Computed values

## Cr4Fe in I4/m, tetragonal
MEAM (force field) results
shear modulus (Hill average): 102.4 GPa
Young's modulus (Hill average): 260.4 GPa
elastic constant C11: 322.7 GPa
elastic constant C12: 123.0 GPa
elastic constant C13: 123.7 GPa
elastic constant C33: 327.1 GPa

## C4H6N7NaO2 in P2_1/c, monoclinic
r2SCAN+rVV10 results
bulk over shear modulus: 2.09
longitudinal sound speed: 4.52 km/s
transverse sound speed: 2.44 km/s
mean sound speed: 2.73 km/s
Debye temperature: 385 K
minimum lattice thermal conductivity: 1.2 W/(m K)

## Sr3Pb2Be4Ti4O17 in C2, monoclinic
DFT (r2SCAN) results
shear modulus: 69 GPa
Young's modulus: 178 GPa

## PdNi2Si4 in R-3m
N12 results
theoretical band gap: 0.00 eV

## Y3Au2Ga in P4/mmm
DFT-PBEsol results
density of states within about 0.2 eV of the Fermi level: 0.604 states/eV per atom
shear modulus (Hill average): 35.08 GPa
Young's modulus (Hill average): 92.73 GPa
elastic constant C11: 124.1 GPa
elastic constant C12: 65.49 GPa
elastic constant C13: 70.35 GPa

## Ir2Pt in I4/mmm, tetragonal
DFT (r2SCAN) results
reflectance (450 nm): 74 %
reflectance (550 nm): 74 %
reflectance (633 nm): 77 %
reflectance (650 nm): 78 %

## NbAu3 in I4/mmm, tetragonal, (001) slab
r2SCAN+rVV10 results
surface energy: 1.61 J/m2

## NbSb2 in C2/m, monoclinic, conduction electrons
HSE06 + SOC results
Seebeck coefficient at 600 K (doping 1e+18 per cm³): -33 μV/K
Seebeck coefficient at 600 K (doping 1e+19 per cm³): -35 μV/K
Seebeck coefficient at 600 K (doping 1e+20 per cm³): -57 μV/K
Seebeck coefficient at 600 K (doping 1e+21 per cm³): -48 μV/K

## CaCdOS in P6_3mc, hexagonal
DFT-PBEsol results
electron effective mass: 0.25 m_e

## a-InGaZnO4, As dopant on a Ga site
hybrid DFT (HSE06) results
remark: this method missed its lab check; a learned potential made the glass
standard deviation over sites of the vertical level above valence band (charge +1 to +2): 0.40 eV
standard deviation over sites of the vertical level above valence band (charge 0 to +1): 0.11 eV

## Ba3MgTa2O9 in P-3m1, Al on Mg's site, in the growth that favours it most
r2SCAN with HSE06 band edges results
remark: further charges may be stable
formation energy with Fermi level in mid gap: -1.48 eV

## CaEuAuBi in F-43m, cubic
r2SCAN+rVV10 results
volume: 27.7 Å³/atom

## SnZn2Sb2 in I4cm, tetragonal, (100) slab, 16.6 Å film
DFT-PBEsol results
surface energy: 0.45 J/m2

## MoPtAl2 in P4/mmm, tetragonal, -2% biaxial strain in the (001) plane
PET-MAD-S 1.6 (machine-learned potential) results
volume: 14.4 Å³/atom

## Ca3Ni2Pd6Pt in R-3m, rhombohedral
DFT (r2SCAN) results
largest spin moment within a sphere: 0.75 μB

## Ba4NiSbO8 in Cmmm, orthorhombic, at 300 K
r2SCAN+U results
frequency below which heat is carried (50%): 52 cm-1
frequency below which heat is carried (90%): 179 cm-1

## GaNb2F11 in Ibam, orthorhombic
DFT (r2SCAN) results
nearest neighbours (Nb–F): 1.88 Å
nearest neighbours (Ga–F): 2.56 Å

## I-42m NiSi3P4(102)/P4_2/nmc HfO2(100) interface
r2SCAN+rVV10 results
work of separation: 1.55 J/m²
shortest distance across: 1.67 Å
interface dipole: 3.15 eV

## MnZn6 in Fm-3m, cubic
DFT (r2SCAN) results
log moment slope with log volume: 1.12
hydrostatic bulk modulus: 82.9 GPa

## Ag3AsO4 in C2/c, monoclinic
hybrid DFT (HSE06) results
theoretical smallest direct gap: 1.772 eV
observed: Ag3AsO4 (P-43n): optical gap = 1.55 eV (from a Tauc plot for direct transitions, at an unstated temperature, by diffuse reflectance, on a powder)

## Rb2VO3 in Cmce, orthorhombic
hybrid DFT (HSE06) results
theoretical least direct gap: 2.80 eV
density: 3.78 g/cm³
energy above competing phases: 27 meV/atom

## CaPdIO6 in P-31c
DFT (r2SCAN) results
sizes of spin moments (with spin-orbit coupling, Pd): 0.56 μB

## LiGdAuIn in F-43m
hybrid DFT (HSE06) results
theoretical band gap: 0.20 eV

## CoIr2 in Pnma
DFT (r2SCAN) results
states at Fermi level with spin-orbit coupling: 1.02 per eV per atom
cohesive energy with spin-orbit coupling: 5.76 eV/atom

## CuInOTe in P4/nmm, tetragonal
hybrid DFT (HSE06) results
theoretical band gap: 0.00 eV

## ZrTa2Fe3 in P4/mmm
PET-OMat-S (machine-learned potential) results
lowest optical phonon at the zone centre (negative if imaginary): 67.12 cm⁻¹

## InSbS in C2/m, monoclinic, conduction electrons
r2SCAN + SOC results
Seebeck coefficient at 300 K (doping 1e+18 per cm³): -353 μV/K
Seebeck coefficient at 300 K (doping 1e+19 per cm³): -170 μV/K
Seebeck coefficient at 300 K (doping 1e+20 per cm³): -52 μV/K
Seebeck coefficient at 300 K (doping 1e+21 per cm³): -43 μV/K

## La8Sn5As in I-4
DFT (r2SCAN) results
mean Bader basin volume (La): 26.2 Å³
mean Bader basin volume (Sn): 43.3 Å³
mean Bader basin volume (As): 37.1 Å³

## PrMg3 in Fm-3m, cubic
DFT (r2SCAN) results
resistivity at 300 K: 20.0 μΩ cm

## ZnIn2SnAs4 in I-42m, tetragonal
r2SCAN+rVV10 results
rms displacement along one axis at 0 K (Zn): 0.049 Å
rms displacement along one axis at 0 K (In): 0.041 Å
rms displacement along one axis at 0 K (Sn): 0.039 Å
rms displacement along one axis at 0 K (As): 0.042 Å

## TiNiCo2 in P4/mmm, tetragonal, at 2.5 GPa
SCAN results
remark: doubtful
density of states within about 0.2 eV of the Fermi level: 0.377 states/eV per atom
mean Fermi velocity: 3.876 10⁵ m/s
spin polarisation near the Fermi level: -85.15 %
largest spin moment on one atom: 1.366 μB

## Cr4Se3S3 in R3, at 300 K
DFT (r2SCAN) results
lattice thermal conductivity: 9.1 W/(m K)
isotopically pure lattice thermal conductivity: 9.3 W/(m K)
lattice thermal conductivity in 100 nm grains: 5.1 W/(m K)
lattice thermal diffusivity: 4.5 mm²/s
isochoric heat capacity: 2.01 MJ/(m³ K)
heat capacity weighted anharmonic linewidth percent of frequency: 0.61